When breathing pyrochlore LiInCr<sub>4</sub>S<sub>8</sub> is calculated with r²SCAN, the Cr–S nearest-neighbor distance is 2.38 Å, the Li–S nearest-neighbor distance is 2.42 Å and the In–S nearest-neighbor distance is 2.46 Å.
We ran r2SCAN+rVV10 on Rb2Th2S5 (Cmce) (at 300 K) and found that its frequency at 50% cumulative lattice thermal conductivity for 100 nm grains is 38 cm^-1 and its frequency at 90% cumulative lattice thermal conductivity for 100 nm grains is 136 cm^-1.
We ran r2SCAN with HSE06 band edges on nickel at the titanium position in tetragonal PdTiO<sub>4</sub> (I4<sub>1</sub>md) (remark: further charges may be stable) and found that its zero-phonon line for hole capture in charge state -1 is 1.26 eV, its structural relaxation energy after a defect of charge -1 captures a hole is 0.32 eV, its mean phonon energy E<sub>ph</sub> for capture of a hole by the -1 charge state is 67 meV, its lower-bound Huang-Rhys factor for capture of a hole by the defect with charge -1 is 4.8, its classical hole capture barrier from the configuration coordinate diagram (initial charge -1) is 0.68 eV and its peak emission energy E<sub>em</sub> for hole capture at charge -1 (if radiative) is 0.94 eV.
We ran r²SCAN on tetragonal Co<sub>5</sub>Ir<sub>4</sub> (I4/mmm) and found that its unscreened plasma energy of the conduction electrons is 5.69 eV, its smallest eigenvalue of the unscreened plasma frequency tensor is 5.54 eV, its LSPR quality factor −ε′/ε″ (λ = 633 nm) is 0.54, its fraction of incident sunlight absorbed by an opaque specimen is 27 %, its luminous transmittance of a 10 nm thick film is 14 % and its width of the hyperbolic region is 0.00 eV.
We ran r²SCAN on SrGa12O19 (P63mc) and found that its incompressibility is 189 GPa.
When Sr2Cu4GeAs3 (P-4m2) is calculated with r²SCAN, the spectral reflectance R(λ) at 450 nm is 36 %, the spectral reflectance R(λ) at 550 nm is 32 %, the spectral reflectance R(λ) at 633 nm is 41 % and the spectral reflectance R(λ) at 650 nm is 43 %.
When monoclinic La<sub>2</sub>Ir<sub>2</sub>Pd (C2/m) is calculated with HSE06, the computed energy gap is 0.0 eV.
When GaP (111)B grown on rhombohedral InSe (0001) is calculated with r2SCAN+rVV10, the W<sub>sep</sub> is 0.25 J/m², the closest atomic contact across the interface is 3.65 Å and the interface dipole is 0.17 eV.
When orthorhombic Ti<sub>2</sub>Si<sub>2</sub>O<sub>7</sub> (Fdd2) is calculated with r2SCAN+U, the ΔH<sub>f</sub> is -3.1 eV/atom.
We ran r2SCAN+rVV10 on orthorhombic InNb<sub>4</sub>Te<sub>8</sub> (Imm2) and found that its pressure coefficient of the band gap dE_g/dP is -21.4 meV/GPa, its computed change in band gap per unit volumetric strain is 1.28 eV, its computed a<sub>V</sub> (lowest direct gap) is 1.13 eV, its logarithmic volume derivative of the magnetic moment is 3.98 and its bulk modulus (K) is 59.5 GPa.
We ran r2SCAN+rVV10 on triclinic BaAsSe<sub>2</sub>F (P-1) and found that its elastic stiffness C44 is 10.6 GPa, its elastic stiffness C55 is 13.9 GPa, its elastic stiffness C66 is 15.8 GPa, its elastic stiffness C14 is -2.5 GPa, its elastic stiffness C15 is 4.3 GPa and its elastic stiffness C16 is -0.2 GPa.
We ran r2SCAN with HSE06 band edges on a phosphorus-site vacancy in monoclinic Cd<sub>2</sub>Si<sub>2</sub>AsP<sub>3</sub> (C2) (Wyckoff position 4c at (0.25, 0.24, 0.3), growth conditions giving the defect its lowest formation energy) (remark: further charges may be stable) and found that its formation energy (E<sub>F</sub> = E<sub>g</sub>/2) is 2.34 eV.
We ran r²SCAN on orthorhombic Li<sub>2</sub>CuCl<sub>3</sub> (Imm2) and found that its Cu 3d orbital occupancy per atom is 9.9, its occupied Cu 3d band centre relative to the VBM is -0.57 eV, its Cl 3p orbital occupancy per atom is 5.7 and its occupied Cl 3p band centre relative to the VBM is -4.37 eV.
We ran r2SCAN+rVV10 on rhombohedral SrAl<sub>2</sub>Sb<sub>2</sub> (R-3m) and found that its one-dimensional r.m.s. amplitude of vibration of strontium atoms at 0 K is 0.046 Å, its one-dimensional r.m.s. amplitude of vibration of aluminum atoms at 0 K is 0.056 Å and its one-dimensional r.m.s. amplitude of vibration of antimony atoms at 0 K is 0.040 Å.
When monoclinic U<sub>2</sub>W<sub>3</sub>Si<sub>4</sub> (P2<sub>1</sub>/c) is calculated with r²SCAN, the elastic stiffness C44 is 90.5 GPa, the elastic stiffness C55 is 101 GPa, the elastic stiffness C66 is 116 GPa, the elastic stiffness C15 is -17.1 GPa, the elastic stiffness C25 is -4.3 GPa and the elastic stiffness C35 is 17.9 GPa.
We ran r²SCAN on tetragonal MnRh<sub>6</sub>Cu (P4/mmm) and found that its ΔH<sub>f</sub> is -0.1 eV/atom.
When Al2WN4 (R-3) is calculated with r²SCAN, the incompressibility is 175 GPa.
When the neutral indium self-interstitial in monoclinic ScIn<sub>6</sub>GaN<sub>8</sub> (Pm) (32-atom supercell, referenced to the pure elements) is calculated with LDA (remark: doubtful: it includes the strain energy of another functional's geometry), the energy of formation is 5.7 eV.
We ran r²SCAN on Cs2RbGdF6 (Fm-3m) and found that its effective density of states at the valence band edge at room temperature is 3.4e+21 cm⁻³, its VB1–VB2 splitting in the spin channel of the VBM is 0.00 eV and its ΔE to VB top of opposite spin is 0.92 eV.
When cubic Fe<sub>7</sub>Ir (Im-3m) is calculated with r²SCAN, the average Bader volume per Fe atom is 11.3 Å^3 and the average Bader volume per Ir atom is 18.5 Å^3.
We ran r2SCAN+rVV10 on monoclinic Rb<sub>2</sub>Pd<sub>3</sub>P<sub>2</sub> (C2) and found that its C<sub>abs</sub>/V of a small sphere in water (400–700 nm) is 21 μm²/μm³ and its C<sub>abs</sub>/V of a small sphere in water (700–1350 nm) is 6.6 μm²/μm³.
When α-As<sub>2</sub>Te<sub>3</sub> (uniaxially strained by -4.5% along [001]) is calculated with rVV10, the computed min. direct gap is 0.367 eV. In experiments on unstrained As2Te3 (C2/m), the band gap is 0.43 eV.
We ran r²SCAN on Ca3Ga2N4 (C2/c) and found that its ε<sub>∞</sub> is 5.68, its lattice contribution to the permittivity ε<sub>latt</sub> is 12.9, its index of refraction is 2.38, its double refraction is 0.094, its sub-bandgap reflectance is 0.167 and its electronic polarizability is 17.9 Å³ per formula unit.
When tetragonal Na<sub>2</sub>PdCl<sub>4</sub> (P4/ncc) is calculated with r²SCAN, the ΔH<sub>f</sub> is -1.5 eV/atom.